DFT results

Task: estimate the r2SCAN with spin–orbit coupling result for CaCoPdSi2 (I-4m2, tetragonal).
Answer: m_orb(Co) for M ∥ [1 −1 0] 0.049 Bohr magnetons

Q: What does HSE06 give for Sr4Bi2Sb (I-42d, tetragonal)?
A: The calculated band gap is 0.00 eV.

Q: What does r2SCAN give for K3BiOs2O9 (P-3m1, trigonal)?
A: The density of states at the Fermi energy is 0.34 per eV per atom.

Q: What does a hybrid's calculation of manganese's light (HSE06 ΔSCF on r2SCAN+U's structure, scaled to measurement) give for CaSnTeO6 (P312, trigonal)?
A: The photon energy of Mn(II) emission is 2.47 eV.

Q: What does r2SCAN give for Mg6RuGa2 (P-62m, hexagonal)?
A: The volume-normalized absorption cross section of a small nanosphere in water (400–700 nm) is 12 μm²/μm³ and the volume-normalized absorption cross section of a small nanosphere in water (700–1350 nm) is 3.2 μm²/μm³.

Task: estimate the r2SCAN+rVV10 result for the 119Sn Mössbauer effect in ordered SnTe0.5Se0.5 (R-3m, rhombohedral).
Answer: δ_IS (Sn, rel. to CaSnO3 or SnO2) 3.59 mm/s, ΔE_Q(Sn) 0.01 mm/s and tin electric field gradient (EFG) asymmetry parameter 0.00

Q: What does r2SCAN give for NaCuO2 (C2/m, monoclinic)?
A: The shear modulus of elasticity is 37.4 GPa, the Young's modulus is 96.1 GPa, the Poisson ratio (ν) is 0.28, the ρ is 4.32 g/cm³, the hydrostatic bulk modulus is 55.5 GPa and the universal anisotropy index (5G_V/G_R + K_V/K_R − 6) is 5.1.

Task: estimate the r2SCAN shifted to the HSE06 gap result for SrPtNpO6 (P-31c, trigonal).
Answer: long-wavelength refractive index 2.20, optical dielectric constant 4.86, optical constant n at 589 nm 2.31, long-wavelength birefringence 0.251, birefringence value (Δn) at λ = 589 nm 0.307 and Abbe number (ν_d) 14

Q: What does r2SCAN give for Na2BiInSe4 (P2/m, monoclinic)?
A: The mean atomic volume is 25.6 Å3/atom.

Q: What does r2SCAN give for Hf5FeOs2O (P4/mmm, tetragonal)?
A: The mean atomic volume is 16.0 Å3/atom.

Task: estimate the r2SCAN result for Sc4ZrZn (P4/mmm, tetragonal).
Answer: size of the Zn NMR quadrupolar coupling C_Q 0.285 MHz and highest Zn NQR frequency 0.086 MHz

Q: What does r2SCAN give for La2RhPt3Zn4 (P-4m2, tetragonal)?
A: The La-5d N(E_F) per eV per La atom is 0.80, the La-4f N(E_F) per eV per La atom is 0.091, the Rh-4d N(E_F) per eV per Rh atom is 0.37, the Pt-5d N(E_F) per eV per Pt atom is 0.17 and the Zn-3d N(E_F) per eV per Zn atom is 0.009.

Q: What does r2SCAN+rVV10 give for Tl4Dy3YS8 (R-3m)?
A: The effective mass of electrons is 1.00 m_0.

Task: estimate the r2SCAN result for monoclinic SrC2.
Answer: highest phonon frequency ω_max 1918 cm-1, arithmetic mean of the phonon frequencies 381 cm-1, θ_D (from mean phonon frequency) 732 K, largest phonon DOS gap 1561 cm-1, zero-point energy correction 70.9 meV atom⁻¹ and specific heat c_v at 298 K 0.551 J/g·K

Task: estimate the r2SCAN+D4 result for GaAlB3N5 (R3m, rhombohedral).
Answer: lowest optical phonon frequency at Γ (imaginary shown as negative) 131.1 cm-1, relative permittivity ε_r (electronic contribution, averaged over directions) 4.780, orientationally averaged refractive index in the long-wavelength limit 2.186 and optical birefringence (extraordinary minus ordinary) -0.001

Task: estimate the r2SCAN+rVV10 shifted to the HSE06 gap result for CaN2Br2 (C2/m, monoclinic).
Answer: principal refractive index at 589 nm (axis inclined 31° to c) 1.61, refractive index at 589 nm for light polarized along b 1.64 and refractive index at 589 nm in a direction 21° from the a axis 1.69

Task: estimate the MS0 result for NdPt2SiGe (I4mm, tetragonal) (shear strain of +3.6% between the [001] and [100] directions).
Answer: calculated band gap 0.00 eV

Task: estimate the r2SCAN+rVV10 result for RbCeTeS (R3m, rhombohedral).
Answer: formation energy from the elements -1.87 eV atom⁻¹

Q: What does PBEsol give for ordered Y3Ru2Zn0.5Cd0.5 (P4/mmm, tetragonal) (superlattice with a 1 + 1 repeat)?
A: The formation energy from the elements is -0.33 eV atom⁻¹.

Q: What does r2SCAN+rVV10 give for CsCePdS3 (P2_1/m, monoclinic)?
A: The number of electrons in occupied 5p states per Cs atom is 6.0, the mean energy of the filled cesium 5p states measured from the Fermi level is -8.55 eV, the number of electrons in occupied 5d states per Ce atom is 2.2, the number of electrons in occupied 4f states per Ce atom is 1.0, the mean energy of the filled cerium 4f states measured from the Fermi level is -1.36 eV and the number of electrons in occupied 4d states per Pd atom is 9.0.

Q: What does PBEsol give for a K_Mo center in MoP (P3m1, trigonal) (substituted fraction x = 1/18)?
A: The lattice parameter along the a axis is 3.238 Å, the lattice constant c is 3.196 Å, the doped-site bond distance d_avg, averaged over the 6 nearest neighbours is 2.599 Å and the relative change in volume per atom is 2.679 %.

Task: estimate the r2SCAN+U shifted to the HSE06 gap result for Ac2CoSnO6 (C2/m, monoclinic).
Answer: long-wavelength refractive index 2.06, optical dielectric constant 4.23, optical constant n at 589 nm 2.09, long-wavelength birefringence 0.031, birefringence value (Δn) at λ = 589 nm 0.033 and Abbe number (ν_d) 39

Q: What does r2SCAN+U give for FeAl2TeO8 (Cmmm)?
A: The m_e* along c is 2.8 m_0, the effective electron mass in the b direction is 4.3 m_0 and the electron effective mass along a is 9.3 m_0.

Task: estimate the rev-vdW-DF2 result for ordered PdSi0.5Ge0.5Se3 (Cm, monoclinic).
Answer: effective mass of electrons 0.31 m_0

Q: What does r2SCAN with spin–orbit coupling give for K2La2Ti3O10 (I4/mmm, tetragonal)?
A: The valence-band spin splitting is 0.00 meV, the valence-band spin-splitting coefficient α is 0.00 eV Å, the energy separation of the spin-split conduction bands is 0.00 meV and the CB spin-splitting coefficient α is 0.00 eV Å.

Task: estimate the r2SCAN result for NaCuSnS3 (P21/m).
Answer: shortest Cu–S bond length 2.28 Å, shortest Sn–S bond length 2.52 Å and shortest Na–S bond length 2.78 Å

Task: estimate the r2SCAN result for Sr7Y6SeF30 (R-3).
Answer: K/μ 1.99, v_l 5.59 km s⁻¹, v_t 3.07 km s⁻¹, average speed of sound 3.42 km s⁻¹, Debye temperature θ_D 427 K and minimum lattice thermal conductivity κ_min 1.1 W/(m·K)

Q: What does HSE06 give for the (110) surface of Y2MnO4(AsO4) (I-4m2) (ending in 2 O over YAs, from the bulk band edges)?
A: The surface ionization potential is 8.43 eV.

Q: What does r2SCAN with HSE06 band edges give for a N_O center in quartz-type BAsO4 (6c position, (x, y, z) = (0.13, 0.72, 0.29))?
A: The ZPL for capture of a valence-band hole (initial charge state -1) is 3.34 eV, the E_rel (h⁺ capture at q = -1) is 1.06 eV, the avg. phonon energy (h⁺ capture at q = -1) is 101 meV, the lower bound to the Huang-Rhys S factor for hole capture at a centre in charge state -1 is 10.5, the classical hole capture barrier (q = -1) is 1.23 eV and the free-to-bound emission peak (radiative hole capture, initial q = -1) is 2.28 eV.

Q: What does spin-polarised G0W0@HSE06 (with r2SCAN+U's spin-orbit coupling added) give for CaVSi2O6 (C2/c, monoclinic)?
A: The exchange splitting of the conduction band minimum from G0W0 on top of HSE06 including spin-orbit coupling is 0.00 eV, the SOC-corrected G₀W₀ bandgap (HSE06 starting point) is 4.47 eV and the energy of the lowest unoccupied d state above the CBM (G0W0 on HSE06, with SOC) is 1.66 eV.

Task: estimate the PET-OMat-S (machine-learned potential) result for Mg2LaYNi4Ga4 (C2/m, monoclinic).
Answer: formation energy from the elements -0.48 eV atom⁻¹

Task: estimate the r2SCAN+rVV10 result for MgO (100) (Fm-3m) with a CuAl2 (101) (I4/mcm) overlayer (remark: this method failed a lab check: work of separation).
Answer: interface separation energy 0.717 J m-2